compound & space group & system & method & remark & result & measured \\
\hline
cubic LaSn$_{3}$ (110) on top of bcc Mo (110) & - & - & r2SCAN+rVV10 & - & work of separation 2.73 J/m²; shortest distance across 2.70 Å; contact potential -0.367 eV & - \\
CoPt$_{3}$O$_{6}$ & Cmmm, orthorhombic & at 600 kelvin & r2SCAN+U & - & frequency below which heat is carried in 100 nm grains (50%) 105 cm-1; frequency below which heat is carried in 100 nm grains (90%) 347 cm-1 & - \\
NiPt$_{4}$Cu & P4/mmm, tetragonal & - & r2SCAN+SOC & - & orbital moments (spins along c, Cu) -0.004 μB; orbital moments (spins along a, Cu) -0.003 μB & - \\
Sr$_{3}$Fe$_{2}$O$_{8}$ & R-3m, rhombohedral & - & r2SCAN+U shifted to the HSE06 gap & - & theoretical onset above band gap 0.10 eV; onset of direct absorption at 10 per μm 1.83 eV; efficiency of an ideal solar cell 0.5 μm thick by direct absorption 24.6 % & - \\
MgHf$_{2}$O$_{5}$ & Cmcm, orthorhombic & - & DFT-r2SCAN & - & mean linear thermal expansion (1000 K) 7.2 ppm/K; mean linear thermal expansion (1300 K) 7.3 ppm/K & - \\
Sr2Mo2NO5 & P4/mmm & - & DFT-PBEsol & - & formation energy -2.29 eV per atom & - \\
BaMnO$_{2}$Br & Cmcm, orthorhombic & - & r2SCAN+U & - & theoretical least direct gap 3.37 eV & - \\
Fe$_{2}$Ti$_{3}$P$_{6}$O$_{24}$Te & P1, triclinic & - & r2SCAN+U & - & mean Bader charge (Fe) 1.57 e; mean Bader charge (Ti) 2.29 e; mean Bader charge (P) 3.90 e; mean Bader charge (O) -1.50 e; mean Bader charge (Te) 2.56 e & - \\
Y$_{3}$IrPt$_{2}$In$_{2}$Sn & Amm2, orthorhombic & Mössbauer signal from 193Ir nuclei & DFT-r2SCAN & - & isomer shift against Ir metal (Ir) 0.27 mm/s & - \\
(H$_{3}$O)FeMo$_{2}$O$_{8}$·2H$_{2}$O & P1, triclinic & - & DFT-HSE06 & - & theoretical least direct gap 3.94 eV & - \\
BaAcTcN4 & No. 11 & - & DFT-r2SCAN & - & electrons per atom (filled shells, Ba 5p) 5.9; band centre from the valence band top (filled shells, Ba 5p) -11.74 eV; electrons per atom (filled shells, Ac 6d) 1.4; band centre from the valence band top (filled shells, Ac 6d) -2.15 eV; electrons per atom (filled shells, Ac 5f) 0.4; band centre from the valence band top (filled shells, Ac 5f) -1.61 eV & - \\
amorphous Hf$_{0.42}$Al$_{0.34}$Ta$_{0.24}$O$_{1.95}$ & - & - & r2SCAN with HSE06's shift & a learned potential made the glass & theoretical Tauc gap 4.952 eV; refractive index at 633 nm 1.992 & - \\
Pb4SnS3Se2 & Imm2 & -3% biaxial strain in the (100) plane, other dimensions held & DFT-PBEsol & - & lowest optical phonon at the zone centre (negative if imaginary) -26.34 cm⁻¹ & - \\
amorphous Zn$_{0.54}$In$_{0.3}$Si$_{0.1}$Ga$_{0.06}$O$_{1.28}$ & - & - & r2SCAN+rVV10 & a learned potential made the glass & density 5.608 g/cm³; Young's modulus 95.9 GPa; mean coordination of the cations 4.62; mean bond length 2.013 Å; formation energy -1.83 eV/atom & - \\
anti-ThCr2Si2-type Er$_{2}$BiO$_{2}$ & I4/mmm, tetragonal & - & DFT-r2SCAN & - & interband ε2 (3 eV) 1.3; interband ε2 (5 eV) 9.2 & - \\
Ag$_{2}$Zn$_{3}$ & R-3m, rhombohedral & - & PET-MAD-S 1.6 (machine-learned potential) & - & lowest optical phonon at the zone centre (negative if imaginary) 86.19 cm⁻¹ & - \\
BN & Fmm2, orthorhombic & - & GFN1-xTB (tight binding) & - & volume 9.3 Å³ per atom & BN (F-43m): volume = 5.91 Å³/atom (diffraction) \\
brezinaite (Cr$_{3}$S$_{4}$) & - & (001) surface plane, half a layer of Cr termination above S & DFT-r2SCAN & - & moment within spheres of topmost atoms (Cr) 2.04 μB & - \\
amorphous Zr$_{0.35}$Hf$_{0.25}$La$_{0.25}$Ti$_{0.15}$O$_{1.88}$ & - & - & r2SCAN+rVV10 & a learned potential made the glass; this method failed its lab check; its conductivities tend to be low & Allen-Feldman thermal conductivity at 300 K 0.833 W/(m K); thermal diffusivity at 300 K 0.349 mm²/s & - \\
HfNb3PdIn & P1 & - & DFT-PBEsol & - & mean distance from Hf to its 14 nearest neighbours 3.047 Å & - \\
HfAg5 & C2/m & - & DFT-r2SCAN & - & electrons per atom (filled shells, Hf 5d) 3.1; band centre from the Fermi level (filled shells, Hf 5d) -2.44 eV; electrons per atom (filled shells, Ag 4d) 9.8; band centre from the Fermi level (filled shells, Ag 4d) -5.07 eV & - \\
BaIrO$_{3}$ & Pm-3m, cubic & - & DFT-HSE06 & - & lattice constant a 4.012 Å & a = 4.101 Å (diffraction) \\
Sc$_{2}$Te$_{5}$O$_{13}$(001) surface & P-1, triclinic & Te (out of TeO) termination above O (out of TeO) and O, from the bulk band edges & DFT-HSE06 & - & surface electron affinity 1.82 eV & - \\
Mg$_{2}$HfO$_{4}$(010) surface & C2/m, monoclinic & film thickness 8.2 Å & DFT (LDA) & - & surface electron affinity 3.06 eV & - \\